First-principles data

[HSE06+D3] UO2(SeO3) (P21/m): magnetic moment = 0.00 μB/atom
[r²SCAN] orthorhombic LiThFeH5 (#20): magnetic moment = 0.00 μB/atom
[r2SCAN+rVV10] ferroelectric KH2AsO4: magnetic moment = 0.00 μB/atom
[r²SCAN] cubic Sc2OsAg (#225): magnetic moment = 0.00 μB/atom
[r²SCAN] CuFeO2 (I-42d): magnetic moment = 0.00 μB/atom [measured: CuFeO2 (delafossite, rhombohedral, R-3m): saturation moment per atom 1.25 μB (powder, in a saturating field, 8 K, pulsed-field magnetization)]
[r²SCAN] monoclinic C3H3N3Cl4 (#5): magnetic moment = 0.00 μB/atom
[GGA-PBE] CsSm2CuSe4 (Cmcm) (remark: 4f moments left out): magnetic moment = 0.00 μB/atom
[rVV10] HfBr3 (P63/mcm): magnetic moment = 0.00 μB/atom